Computed values

| formula | space group | case | experiment | functional | remark | result |
|---|---|---|---|---|---|---|
| TbErNCl3 | C2/m | - | - | r2SCAN+rVV10 | 4f levels left out | energy above hull (E_hull) 1 meV per atom; density ρ 5.64 g/cm3 |
| Ba3Hf2VO9 | C2/m | - | - | r2SCAN+U | - | hole effective mass at 21° from [10−1] 3.0 mₑ; hole effective mass along b 4.5 mₑ; hole effective mass at 2° from [101] 19 mₑ |
| Mg14ZnNiO16 | Pmmm | - | - | HSE06 | - | high-frequency relative permittivity 3.18; refraction index 1.78; Δn 0.017; reflectance in the transparent region below the gap 0.079; electronic contribution to the polarizability 30.0 Å³ per formula unit |
| Ag5Zn4Ga2 | C2/m | - | - | r2SCAN | - | unscreened free-carrier plasma energy ħω_p 6.97 eV; smallest principal Drude plasma energy ħω_p 6.39 eV; lowest bulk plasmon energy 10.16 eV; LSPR quality factor −ε′/ε″ (λ = 633 nm) 1.2; α_s (opaque sample) 20 %; fraction of daylight transmitted by a 10-nm-thick film 19 % |
| ilmenite-type manganese metagermanate | - | - | ordered moment = 4.6 μB (for Mn, 4.2 K, time-of-flight neutron powder diffraction) | HSE06 | - | largest atom-resolved magnetic moment 4.16 μ_B; J_s 0.00 T; energy advantage of parallel spin alignment over the best alternative arrangement -50 meV per magnetic atom |
| YRu6P4 | P-6m2 | - | - | rev-vdW-DF2 | - | density of states within about 0.4 eV of the Fermi energy 0.482 states/eV per atom |
| zinc orthoarsenite (Zn3As2O6) | P21/c | calculated at 300 K | - | r2SCAN | - | wavenumber below which modes carry 50% of the heat in a polycrystal with 100 nm grains 39 cm^-1; wavenumber below which modes carry 90% of the heat in a polycrystal with 100 nm grains 121 cm^-1 |
| Ca3NiP2 | Pnma | - | - | r2SCAN | - | Ca 3d projected DOS at the Fermi level (states/eV per Ca atom) 0.097; Ni 3d projected DOS at the Fermi level (states/eV per Ni atom) 0.17; P 3p projected DOS at the Fermi level (states/eV per P atom) 0.060 |
| BaSr2O3 | Immm | - | - | HSE06 | - | theoretical band-gap energy 3.92 eV |
| AuScS2 | R-3m | - | - | HSE06 | - | magnetization M 0.00 μB/atom |
| Ti2GaN(0001) on SiO2(001) [P41212] | - | - | - | r2SCAN+rVV10 with HSE06 band edges | this method failed a lab check: a barrier's change between two metals on one substrate | n-SBH 2.69 eV; p-SBH 4.86 eV |
| Ca4Al6O12S | I-43m | pH: 7 | - | a Pourbaix diagram (r2SCAN, with tabulated energies of ions and oxides) | - | aqueous decomposition free energy ΔG_pbx at 1.23 V and pH 7 0.57 eV per atom; fraction of non-O, non-H atoms dissolved or released as gas at pH 7 and 1.23 V 46 % |